Q: What does PBEsol+D3(BJ) give for Ca2ZnN2 (No. 139)?
A: The ΔEf is -0.91 eV/atom.
In experiments on it, the formation enthalpy is -378.9 kJ/mol, or -0.7854 eV/atom (powder, high-temperature oxide melt drop solution calorimetry).

Q: What does r2SCAN give for Cs4PdSn4 (No. 23)?
A: The crystal density is 4.59 g/cm3, the E_hull (compound itself excluded from the hull) is 28 meV per atom and the cohesive energy is 2.60 eV/atom.

Task: estimate the r2SCAN result for CsRe2P2 (No. 139).
Answer: crystal density 8.33 g/cm3, cohesive energy 4.84 eV/atom and DOS at the Fermi level 0.50 per eV per atom

Q: What does PBE give for MgIn3 (P63/mmc)?
A: The calculated band gap Eg is 0.00 eV.